Simulation summary

cubic BaFeO₃ was studied in r2SCAN+SOC, where its net magnetic moment equals 0.80 μB/atom. In experiments on BaFeO3 (Pm-3m), the saturation moment per atom is 0.7 μB (cubic perovskite, powder, in a saturating field, magnetisation).
The point defect Va_Br in NdMoO₄Br (space group P1̄, No. 2) (Wyckoff site 2i, x = 0.24, y = 0.03, z = 0.48) was studied in r2SCAN with HSE06 band edges (remark: further charges may be stable), where its zero phonon line (hole capture at charge 0) equals 1.95 eV, its relaxation energy (hole capture at charge 0) equals 1.11 eV, its mean phonon energy (hole capture at charge 0) equals 74 meV, its lower bound on the Huang Rhys factor (hole capture at charge 0) equals 15.0, its classical barrier to nonradiative capture (hole capture at charge 0) equals 0.16 eV and its emission peak if radiative (hole capture at charge 0) equals 0.84 eV.
Ca₈As₅H (space group I4̄, No. 82) was studied in r2SCAN+rVV10, where its formation energy equals -1.28 eV/atom.
RhPd₂PtGa₂ (space group Pmc2₁, No. 26) was studied in DFT-r2SCAN, where its reflectance (450 nm) equals 53 %, its reflectance (550 nm) equals 58 %, its reflectance (633 nm) equals 64 % and its reflectance (650 nm) equals 64 %.
P63/mmc Zr(10-11) on C2/m MnPS3(001) was studied in r2SCAN+rVV10, where its shortest distance across equals 2.42 Å and its interface dipole equals -0.673 eV.
Within DFT-r2SCAN, UTcS₃ (space group Pnma, No. 62) is found to have a states at the Fermi level per eV per atom of its element (U 6d) of 0.077, a states at the Fermi level per eV per atom of its element (U 5f) of 1.02, a states at the Fermi level per eV per atom of its element (Tc 4d) of 0.89 and a states at the Fermi level per eV per atom of its element (S 3p) of 0.059.
Within PBEsol+D3(BJ), MgZn₇S₄O₄ (space group Cm, No. 8) (remark: doubtful: it includes the strain energy of another functional's geometry) is found to have an energy of mixing from MgZn7O8 and MgZn7S8 in the P3m1 structure of 59.27 meV/atom.
Within LDA (VWN), GdLa3O (space group P4/mmm) is found to have a net magnetic moment of 0.00 μB/atom.
Ca₂GaRuO₆ (space group P2₁/c, No. 14) (at 300 kelvin) was studied in DFT-r2SCAN, where its lattice thermal conductivity (a) equals 6.7 W/(m K), its lattice thermal conductivity (b) equals 6.5 W/(m K) and its lattice thermal conductivity (c) equals 7.3 W/(m K).
Within DFT-r2SCAN, Ba₂ZnGa₃ (space group Fmmm, No. 69) is found to have a field gradient Vzz (Zn) of 6.69 ×10²¹ V/m², a field gradient's asymmetry (Zn) of 0.05, a quadrupole coupling size (Zn) of 19.7 MHz and a highest NQR line (Zn) of 5.92 MHz.
Within r2SCAN+rVV10, Ac₃NCl₆ (space group P1̄, No. 2) is found to have an energy above hull of 33 meV/atom, a cohesive energy of 5.13 eV/atom, a density of 5.28 g/cm³ and a formation energy with spin-orbit coupling of -2.702 eV/atom.
Zr₃Mn₂Ga₆ (space group Pmmn, No. 59) was studied in DFT-r2SCAN, where its field gradient Vzz (Mn) equals 3.89 ×10²¹ V/m², its field gradient's asymmetry (Mn) equals 0.18, its quadrupole coupling size (Mn) equals 31.0 MHz and its highest NQR line (Mn) equals 9.25 MHz.
Within DFT-r2SCAN, ScAlO₃ perovskite is found to have a strongest Raman line of 242 cm-1, a strongest Raman line percent of area of 15, a strongest Raman line efficiency of 36 ×10⁻⁹ per cm per sr, a total Raman efficiency of 250 ×10⁻⁹ per cm per sr and a mean electronic permittivity of 4.11.
AlB3C3 (space group Pnma) was studied in a learned potential, on a structure that the potential relaxed and DFT didn't, where its volume by a learned potential, on a structure that it relaxed and DFT didn't equals 9.71 Å³ per atom, its formation energy by a learned potential, on a structure that it relaxed and DFT didn't equals -0.031 eV per atom and its energy above rivals by a learned potential, on a structure that it relaxed and DFT didn't equals 118 meV per atom.
ordered Hf₀.₅Zr₀.₅S₃ (space group Pm, No. 6) was studied in HSE06+BSE, where its binding energy of the lowest direct exciton equals 0.312 eV.
CaCl₂F₂ (space group C2/m, No. 12) was studied in r2SCAN+rVV10, where its energy above hull equals 114 meV/atom, its cohesive energy equals 3.86 eV/atom and its density equals 2.59 g/cm³.
VH₂ (space group I4/mmm, No. 139) was studied in DFT-r2SCAN, where its largest atomic moment equals 1.33 μB and its size of the spin polarisation at Fermi level equals 0.00 %.
Within DFT-r2SCAN, Bi₃InS₆ (space group Cmc2₁, No. 36) is found to have a lattice constant a of 11.14 Å, a lattice constant b of 13.80 Å and a lattice constant c of 6.672 Å.
Mn₂FeSn (space group P4/mmm, No. 123) was studied in DFT-PBEsol (remark: without LO-TO splitting), where its highest zone-center phonon frequency equals 291 cm-1.
The point defect S_P in Ni₈In₂P (space group P4/mmm, No. 123) (1-in-4 replacement) was studied in SG4 (remark: doubtful: it includes the strain energy of another functional's geometry), where its substitution energy equals 0.79 eV.
Within r2SCAN+D3(BJ), the (001) facet of ordered Mg₀.₂Cd₀.₈O (space group I4/m, No. 87) (9.2-Å-thick slab) is found to have a surface ionization energy of 4.99 eV.
Pt₂FeAl (space group Pmmm, No. 47) was studied in DFT-r2SCAN, where its states at the Fermi level per eV per atom of its element (Pt 5d) equals 0.25, its states at the Fermi level per eV per atom of its element (Fe 3d) equals 0.94 and its states at the Fermi level per eV per atom of its element (Al 3p) equals 0.20.
Ba₃Ga₂O₆ (space group I4/mmm, No. 139) (in the unit cell of Sr₃Ga₂O₆) was studied in DFT (LDA), where its computed band gap equals 1.59 eV.
Zn₂V₃O₈ (space group C2/m, No. 12) was studied in r2SCAN+U, where its Neel temperature equals 18 K, its mean field temperature equals 105 K, its Curie Weiss temperature equals -25 K, its magnon bandwidth equals 53 meV and its fastest magnon speed equals 7.0 km/s.